Simulation summary

Within r2SCAN+rVV10, harmonic, Ta2NbTe6 (space group C2/m) is found to have a top of the phonon spectrum by r2SCAN of 252 cm⁻¹, a vibrational entropy at 298 K by r2SCAN of 362.7 J/(mol K) and a frequency of the most imaginary phonon by r2SCAN with dispersion forces (negative, or 0 if there is none) of 0 cm⁻¹. marcasite FeTe2 was studied in PET-OMAD-S (machine-learned potential), where its lowest optical phonon at the zone centre (negative if imaginary) equals 102.6 cm⁻¹, its mean linear thermal expansion coefficient at 300 K equals 9.664 10⁻⁶/K, its mean Grüneisen parameter at 300 K equals 1.577, its heat capacity at constant pressure at 300 K equals 71.25 J/(mol K) and its entropy at 298.15 K equals 97.47 J/(mol K). In experiments on FeTe2 (Pnnm), the heat capacity is 73.89 J/(mol K) (302.2 K) and the standard entropy is 100.2 J/(mol K) (298.15 K, calorimetry). Sc3PdGa3Ge2 (space group P-62m) was studied in r2SCAN meta-GGA, where its energy above hull equals 0.0 meV/atom, its cohesive energy equals 4.37 eV/atom, its states at Fermi level equals 0.40 per eV per atom, its unenhanced Sommerfeld coefficient equals 8.46 mJ/(mol K²) and its density equals 6.31 g/cm³. Au3As (space group Pmmn) was studied in r2SCAN meta-GGA, where its energy above hull equals 166 meV/atom, its cohesive energy equals 3.14 eV/atom, its states at Fermi level equals 0.23 per eV per atom, its unenhanced Sommerfeld coefficient equals 2.16 mJ/(mol K²), its density equals 14.11 g/cm³ and its formation energy with spin-orbit coupling equals 0.150 eV/atom. C5H6LiN3O3 (space group P21/c) was studied in r2SCAN+rVV10, where its isochoric heat capacity (50 K) equals 34 J/(mol K), its isochoric heat capacity (100 K) equals 76 J/(mol K), its isochoric heat capacity (200 K) equals 140 J/(mol K), its isochoric heat capacity (298 K) equals 193 J/(mol K), its isochoric heat capacity (600 K) equals 299 J/(mol K) and its isochoric heat capacity (1000 K) equals 362 J/(mol K). Ti4O5 (space group I4/m) was studied in PBEsol+DMFT, where its electronic heat capacity coefficient γ equals 12.177 mJ/(mol K²). Within r2SCAN meta-GGA, Mn2CoSn (space group Imm2) is found to have an isochoric heat capacity (50 K) of 27.2 J/(mol K), an isochoric heat capacity (100 K) of 64.8 J/(mol K), an isochoric heat capacity (200 K) of 88.4 J/(mol K), an isochoric heat capacity (298 K) of 94.4 J/(mol K), an isochoric heat capacity (600 K) of 98.4 J/(mol K) and an isochoric heat capacity (1000 K) of 99.2 J/(mol K). NbTaAl2 (space group Cmmm) was studied in PBEsol+DMFT, where its electronic heat capacity coefficient γ equals 4.212 mJ/(mol K²). Within r2SCAN meta-GGA, FeB4 (space group Pnnm) is found to have a vibrational entropy (50 K) of 0.5 J/(mol K), a vibrational entropy (100 K) of 5.0 J/(mol K), a vibrational entropy (200 K) of 24.0 J/(mol K), a vibrational entropy (298 K) of 48.0 J/(mol K), a vibrational entropy (600 K) of 112.0 J/(mol K) and a vibrational entropy (1000 K) of 169.5 J/(mol K). Within r2SCAN meta-GGA, Th2TlH4 (space group I4/mcm) is found to have an energy above hull of 0.0 meV/atom, a cohesive energy of 3.85 eV/atom, a states at Fermi level of 0.19 per eV per atom, an unenhanced Sommerfeld coefficient of 3.08 mJ/(mol K²), a density of 11.19 g/cm³ and a formation energy with spin-orbit coupling of -0.538 eV/atom. Sc2RuCo (space group P4/mmm) was studied in r2SCAN meta-GGA, where its lowest optical phonon at the zone centre (negative if imaginary) equals 149.8 cm⁻¹, its mean linear thermal expansion coefficient at 300 K equals 8.742 10⁻⁶/K, its thermal expansion coefficient across the c axis at 300 K equals 8.672 10⁻⁶/K, its thermal expansion coefficient along the c axis at 300 K equals 8.883 10⁻⁶/K, its mean Grüneisen parameter at 300 K equals 1.470 and its heat capacity at constant pressure at 300 K equals 94.96 J/(mol K). LaRhNiZn (space group R3m) was studied in PBEsol+DMFT, where its electronic heat capacity coefficient γ equals 7.348 mJ/(mol K²).